First-principles data

crystal	symmetry	system	theory	calculated band gap [eV]	expt.
Ba₂Ca(PO₄)₂	C2/m, No. 12	-	HSE06	5.55	-
In₅As₄Sb	R3m, No. 160	+0.75% uniaxial strain along [11-20]	HSE06	0.00	-
Sr4V2O4(Se2O5)(SeO3)4	Fdd2	-	DD-RSH-CAM with spin-orbit coupling	5.95	band gap = 2.66 eV (powder, UV-vis diffuse reflectance)
WMoSe4	P-3m1	-	r2SCAN+rVV10	0.99	Mo0.5W0.5Se2 (monolayer, P63/mmc): optical gap = 1.57 eV (monolayer, 300 K, photoluminescence)
Rb₄MnS₄	P4₂/nmc, No. 137	-	HSE06	0.74	-
double perovskite cesium sodium bismuth chloride	-	on the r2SCAN+rVV10 structure	QSGW with the vertex	6.38	optical gap = 3.42 eV (UV-vis absorption)
MgPtTeO₆	P3̄1c, No. 163	-	HSE06	4.13	-
MnRhIr6	P4/mmm	-	HSE06	0.00	-
LaPu2H8	Immm	-	HSE06	0.00	-
MgTiSn(PO₄)₃	R3c, No. 161	-	HSE06	2.48	-
BaScInTe₄	I4̄, No. 82	-	DD-r2SCANH with spin-orbit coupling	1.98	-
IrRuNiSi3	Pm	-	HISS	0.00	-
Y₄S₂TeSeH₄	C2/m, No. 12	on the lattice of La4S2TeSeH4	HSE06	2.51	-
Al₅PAs₄	R3̄m, No. 166	-	r2SCAN	0.00	-
Ca₂B₈O₁₃(OH)₂	P1̄, No. 2	-	HSE06	7.44	-
NiP2	Pbca	-	r2SCAN	0.00	NiP2 (C2/c): optical gap = 0.73 eV (298 K)